DFT results

EAM (force field) run on Ta2CuAl5 in P4/mmm finished: volume = 16 Å³/atom
vdW-DF2 run on MoO2Br2 in Cc, freestanding sheet, 1 monolayer finished: cleavage energy = 0.3 J/m2
LDA run on Ba2PI in R-3m finished: lowest optical phonon at the zone centre (negative if imaginary) = 63.10 cm⁻¹
a calculation of effective masses (r2SCAN on HSE06's structure, without spin-orbit coupling) run on AlSnAsO6 in P312 (remark: or more) finished: electrons' distance to the next band at their edge = 5.00 eV
r2SCAN run on intermetallic V2ReRu9 in R3m finished: volume = 14 Å³/atom
PBEsol run on diamond-cubic Ge, -0.75% (001) biaxial strain finished: shear modulus (Hill average) = 48.83 GPa, Young's modulus (Hill average) = 119.2 GPa, energy relative to the unstrained cell = 1.132 meV/atom, mean in-plane stress, positive in tension = -0.975 GPa, Poisson's ratio (Hill average) = 0.221, longitudinal speed of sound in a polycrystal = 5.051 km/s; vs expt.: unstrained Ge (Fd-3m): shear modulus 55.3 GPa, Young's modulus 128 GPa, Poisson's ratio 0.27 (298 K), longitudinal speed of sound 5.18 km/s (293 K)
HSE06 run on Ca7Zr3Sb2O18 in P1 finished: calculated least direct gap = 5.39 eV
PBEsol run on CsAu3Te2 in P-3m1 finished: elastic Debye temperature = 84.00 K
r2SCAN run on calcium copper zinc phosphide Ca2CuZn2P3 in P63/mmc finished: energy of formation = -0.9 eV/atom
PBE run on intermetallic PdAuSn8 in C222 finished: mean distance from Pd to its 8 nearest neighbours = 2.834 Å
PBE run on nickel tin silicide Ni3SnSi2 in Cmc21 finished: energy of formation = -0.4 eV/atom
r2SCAN, for the best-conducting or the mean polarisation run on Pd2ZrIn in Fm-3m (remark: above a zero of ε1 at 1.80 eV that is too damped to count) finished: energy of the lowest plasmon for the best-conducting or the mean polarisation = 12.41 eV
r2SCAN run on sodium tin fluoride Na2SnF6 in Fddd finished: density = 3.87 g/cm³, energy above competing phases = 30 meV/atom, cohesive energy = 4.10 eV/atom; vs expt.: Na2SnF6 (tetragonal): density 3.64 g/cm³
r2SCAN run on gadolinium niobium carbide GdNbC2 in P63/mmc finished: density = 8.26 g/cm³, cohesive energy = 6.87 eV/atom, states at Fermi level = 0.235 per eV per atom
r2SCAN run on SrCO3 in P21/m finished: density = 3.68 g/cm³, cohesive energy = 6.03 eV/atom; vs expt.: SrCO3 (strontianite, Pnma): density 3.73 g/cm³
LDA run on zincblende ZnS in F-43m, P = 10 GPa finished: shear modulus (Hill average) = 34.09 GPa, Young's modulus (Hill average) = 94.05 GPa, elastic constant C11 = 155.6 GPa, elastic constant C12 = 117.0 GPa, elastic constant C44 = 49.86 GPa; vs expt.: ZnS (F-43m): Young's modulus 74 GPa (polycrystal, CVD, treated at high temperature and pressure); ZnS (cubic, F-43m) at ambient pressure: C11 101.1 GPa; ZnS (sphalerite, F-43m) at ambient pressure: shear modulus 32.3 GPa; ZnS (zinc blende, F-43m) at ambient pressure: C44 46.3 GPa; ZnS (zincblende, F-43m) at ambient pressure: C12 65.3 GPa (300 K)
r2SCAN run on copper manganese indium telluride CuMn2InTe4 in I-42m finished: density = 5.39 g/cm³, cohesive energy = 3.20 eV/atom
PBE+D3 run on tetragonal BaO2 finished: shear modulus (Hill average) = 35.65 GPa, Young's modulus (Hill average) = 90.96 GPa, elastic constant C11 = 132.0 GPa, elastic constant C12 = 55.22 GPa, elastic constant C13 = 29.07 GPa
r2SCAN with spin-orbit coupling run on AuBrCl2 in C2/m finished: spin splitting at the valence edge in r2SCAN = 0.000 meV, Rashba coefficient of the valence edge in r2SCAN = 0.00 eV Å, spin splitting at the conduction edge in r2SCAN = 0.000 meV, Rashba coefficient of the conduction edge in r2SCAN = 0.00 eV Å, valley splitting of the valence edge in r2SCAN = 0.000 meV
DD-r2SCANH run on KMgCl3 in Pnma finished: excess of the least direct gap over the band gap by DD-r2SCANH = 0.00 eV
r2SCAN+rVV10 run on TlPbTe2Cl2 in P21/m finished: least plasma energy over polarisations = 0.08 eV, share of sunlight that a flat surface absorbs = 43 %, plasmonic quality −ε1/ε2 at 1550 nm = 3.81, reflectance at 1550 nm = 70 %, contrast of the reflectance between polarisations at 1550 nm = 74 points
PET-OMat-S (machine-learned potential) run on hexagonal Li3P in P63/mmc, +1% (0001) biaxial strain finished: volume = 15 Å³/atom; vs expt.: unstrained Li3P (P63/mmc): volume 14.63 Å³/atom (167 K, diffraction)
r2SCAN run on Ir5Zn2GeB2 in P4/mbm finished: volume = 13 Å³/atom
strained cells' levels (r2SCAN, without spin-orbit coupling) run on BaAlSiH in P3m1 finished: holes' deformation potential = 2.5 eV